Simulation summary

Fe$_2$F$_5$·2H$_2$O (C2/c, no. 15); r2SCAN+U shifted to the HSE06 gap; n(589 nm) at 56° from c: 1.50; refractive index n along [010] at λ = 589 nm: 1.53; principal refractive index at 589 nm (22° from a): 1.58
SrZnOSe (Pnma); HSE06 hybrid DFT; calculated bandgap energy: 3.19 eV
C$_{11}$H$_{12}$FIN$_4$O$_3$ (P1, no. 1); HSE06+D3(BJ); calculated min. direct gap: 4.059 eV; directionally averaged hole effective mass (harmonic mean): 2.435 m₀
Zn$_3$Ga$_2$Se$_6$ (R3, no. 146), +2% uniaxial strain along [0001], other dimensions held; DFT (PBEsol) (remark: doubtful); relative permittivity ε$_r$ (electronic contribution, averaged over directions): 7.587; static refractive index n(0) averaged over directions: 2.755
LuAsSe (Pnma, no. 62); r2SCAN meta-GGA; shear modulus G: 54.9 GPa; tensile modulus: 135 GPa; Poisson's ratio: 0.23; theoretical density: 8.58 g/cc; bulk modulus (K): 83.0 GPa; A$_U$: 0.42
Y4TiO4Se4 (C2/m), O vacancy, site 4i at 0.32 0 0.59, in the growth that favours it most; r2SCAN with HSE06 band edges (remark: further charges may be stable; By its imaginary polar vibration the perfect crystal would distort at 0 K, and these numbers are for the undistorted form); formation energy E$_f$ of the defect with charge +2 for a Fermi level at the top of the valence band: -1.49 eV; formation energy E$_f$ of the defect with charge +1 for a Fermi level at the top of the valence band: -0.31 eV; formation energy E$_f$ of the defect with charge 0 for a Fermi level at the top of the valence band: 0.88 eV
anorthite (CaAl2Si2O8) (P-1), B on Si's site, site 2i at 0.4 0.76 0.45, in the growth that favours it most; r2SCAN with HSE06 band edges (remark: further charges may be stable); formation energy E$_f$ of the defect with charge 0 for a Fermi level at the top of the valence band: 2.19 eV; formation energy E$_f$ of the defect with charge -1 for a Fermi level at the top of the valence band: 4.30 eV
KOs$_2$O$_6$ (P$\bar{1}$, no. 2); r2SCAN meta-GGA; bulk modulus: 103 GPa [experiment: KOs2O6 (Fd-3m): bulk modulus = 154 GPa (295 K, synchrotron powder XRD in a diamond anvil cell to 32.5 GPa)]
CaIrGa$_4$ (Cmcm, no. 63); r2SCAN meta-GGA; reflectance at 450 nm: 57 %; reflectance at 550 nm: 62 %; reflectance at 633 nm: 63 %; reflectance at 650 nm: 63 %
Sc2Mn3 (Cmce); r2SCAN meta-GGA; smallest manganese–manganese separation d$_{min}$: 2.41 angstrom; Sc–Mn nearest-neighbor distance: 2.89 angstrom
ordered Hg$_{0.5}$Cd$_{0.5}$Se$_{0.5}$S$_{0.5}$ (R3m, no. 160); HSE06 with spin-orbit coupling where it matters, averaged at 300 K, over all directions; average hole effective mass (HSE06): 0.42 m₀
RbSrIrH$_6$ (F$\bar{4}$3m, no. 216); r2SCAN shifted to the HSE06 gap + SOC; static refractive index n(0): 1.86; high-frequency dielectric constant: 3.46; real refractive index (589 nm): 1.90; Abbe's number: 31; photon energy at which the direct absorption coefficient reaches 1 μm⁻¹: 4.72 eV; calculated onset–gap separation (E$_{onset}$ − E$_{gap}$): 0.63 eV
InAl5P4Sb2 (P3m1); HSE06 hybrid DFT; near-Fermi-level density of states (DOS, window half-width ≈ 0.4 eV): 0.049 states/eV per atom
Co$_2$CuSi$_2$ (P4/mbm, no. 127); r2SCAN meta-GGA; E$_{form}$: -0.30 eV/atom
fluorite americium(IV) oxide; r2SCAN meta-GGA; J$_s$: 1.50 T; spin polarization ratio at the Fermi level: 100 %
ReSe8Ti3 (#164); rev-vdW-DF2; average volume per atom: 21.1 Å^3/atom
Fr$_3$AgF$_6$ (C2/m, no. 12); r2SCAN meta-GGA; net magnetic moment μ: 0.00 μ_B/atom
MgCO$_3$ (magnesium carbonate) (P321, no. 150); r2SCAN meta-GGA; electron Fröhlich coupling constant: 3.44; polaronic binding energy of a conduction electron: 272 meV; polaron effective mass m*$_p$ (electron): 2.4 m₀; valence-band Fröhlich constant: 6.97; average LO phonon energy: 76 meV
C$_2$HO$_2$Br$_3$ (C2/c, no. 15); r2SCAN+rVV10; E$_{form}$: -0.43 eV/atom
RbGeH3 (P21/m); DFT (PBEsol); static dielectric constant: 7.0
Li$_2$BaSnTe$_4$ (I$\bar{4}$2m, no. 121); r2SCAN+rVV10; net magnetic moment μ: 0.00 μ_B/atom
Mo$_2$O$_3$ (dimolybdenum trioxide) (R$\bar{3}$c, no. 167), temperature: 300; HSE06 hybrid DFT (remark: without scattering by electrons); largest eigenvalue of the κ$_l$ tensor at 300 K (HSE06 + BTE): 59.28 W/(m K); Tr(κ$_L$)/3 of the isotope-pure crystal at 300 K from the phonon Boltzmann equation with HSE06: 54.75 W/(m K); a-axis lattice thermal conductivity at 300 K (BTE, HSE06): 42.82 W/(m K); κ$_{ph}$,b (300 K, HSE06 BTE): 42.82 W/(m K); c-axis κ$_l$ at T = 300 K obtained by solving the BTE at the HSE06 level: 59.28 W/(m K)
Ga$_3$Al$_3$TeSe$_2$S$_3$ (P31m, no. 157), +2% biaxial strain in the (0001) plane, other dimensions held; PET-OMat-S+D3(BJ) (machine-learned potential); strain energy: 7.228 meV per atom; ⟨σ$_∥$⟩ (tension positive): 2.285 GPa
Tl$_2$S (dithallium sulfide) (P31m, no. 157); r2SCAN+rVV10; P$_{sp}$: 3.5 μC cm⁻²; upper limit of the energy barrier to polarisation reversal: 0.2 meV per atom; upper bound on the polar well depth: 0.2 meV per atom; E$_{nonpolar}$ − E$_{polar}$: 0.2 meV per atom